1. orthorhombic ThSi (space group Pnma): AM05 formation energy -0.76 eV atom⁻¹ [measured: formation enthalpy -126 kJ/mol (298 K)]
2. monoclinic Rb5NaF6 (space group C2/m): r²SCAN formation energy -2.84 eV atom⁻¹
3. tetragonal Au2ZrAl (space group P4/mmm): optB88-vdW (remark: doubtful: it includes the strain energy of another functional's geometry) formation energy -0.51 eV atom⁻¹
4. monoclinic GeO2 (space group P21/c): HSE06 formation energy -1.66 eV atom⁻¹ [measured: GeO2 (phase not stated): formation enthalpy -580 kJ/mol (298 K)]
5. tetragonal Ti2Mn2Ir2AlSi (space group P-4m2): r²SCAN formation energy -0.73 eV atom⁻¹
6. tetragonal Sr2Nb5O9 (space group P4/mmm): r²SCAN+rVV10 formation energy -2.85 eV atom⁻¹
7. ZnNiF4 (space group P-1): r²SCAN+U formation energy -2.36 eV atom⁻¹
8. rhombohedral Ba2GeIr3O12 (space group R-3m): r²SCAN formation energy -1.50 eV atom⁻¹
9. monoclinic Ba2EuPuO6 (space group P21/c): r²SCAN formation energy -3.18 eV atom⁻¹
10. CaAu2In2 (space group Pnma): r²SCAN formation energy -0.59 eV atom⁻¹
11. monoclinic Au6Zn2In (space group C2/m): r²SCAN formation energy -0.15 eV atom⁻¹
12. rhombohedral HgZn6Ge7F42 (space group R-3): r²SCAN formation energy -2.59 eV atom⁻¹
13. orthorhombic Zr2Pt3 (space group Cmcm): r²SCAN formation energy -1.14 eV atom⁻¹
14. rhombohedral Tl2BiInBr6 (space group R3): r²SCAN+rVV10 formation energy -0.83 eV atom⁻¹
15. orthorhombic W9TeO30 (space group Pmma): HSE06 formation energy -1.97 eV atom⁻¹
16. orthorhombic Ba3Cu4Si2 (space group Cmmm): r²SCAN formation energy -0.15 eV atom⁻¹
17. triclinic Zn3Hg3S5Se (space group P1): WC (remark: doubtful: it includes the strain energy of another functional's geometry) formation energy -0.53 eV atom⁻¹
18. trigonal ordered Al0.5Ga0.5P0.75As0.25 (space group P3m1): r²SCAN formation energy -0.59 eV atom⁻¹
19. HfAu4Hg (space group C2/m): vdW-DF-cx (remark: doubtful: it includes the strain energy of another functional's geometry) formation energy -0.30 eV atom⁻¹
20. hexagonal Mg6PtIn2 (space group P-62m): r²SCAN formation energy -0.35 eV atom⁻¹
21. tetragonal Ba3Ag2O4Br2 (space group I4/mmm): r²SCAN+rVV10 formation energy -1.96 eV atom⁻¹
22. triclinic Nb9Mo2C9 (space group P-1): r²SCAN formation energy -0.58 eV atom⁻¹
23. monoclinic Sr3Ga2As4 (space group C2/m): r²SCAN+rVV10 formation energy -1.00 eV atom⁻¹
24. cubic TaO (space group Pm-3m): r²SCAN+rVV10 formation energy -2.21 eV atom⁻¹
25. orthorhombic V3W2Mo3 (space group Immm): r²SCAN formation energy -0.12 eV atom⁻¹
26. CaMnO3 (space group Cmcm): r²SCAN+U formation energy -2.53 eV atom⁻¹ [measured: CaMnO3 (Pnma): formation enthalpy -1238 kJ/mol (powder)]
27. orthorhombic Ti2TaAl3 (space group Cmmm): r²SCAN formation energy -0.41 eV atom⁻¹
28. monoclinic Ho3RuC4 (space group C2/m): r²SCAN formation energy -0.46 eV atom⁻¹
29. BaPt2Zn9 (space group I41/amd): r²SCAN formation energy -0.42 eV atom⁻¹
30. triclinic WSeBr2I2 (space group P1): rev-vdW-DF2 formation energy -0.52 eV atom⁻¹
31. orthorhombic α-CuSCN: HSE06+D3 formation energy 0.19 eV atom⁻¹
32. cubic Co3O4: PBE+D3 (remark: D3 may have made this false) formation energy -1.04 eV atom⁻¹ [measured: formation enthalpy -854 kJ/mol (298 K)]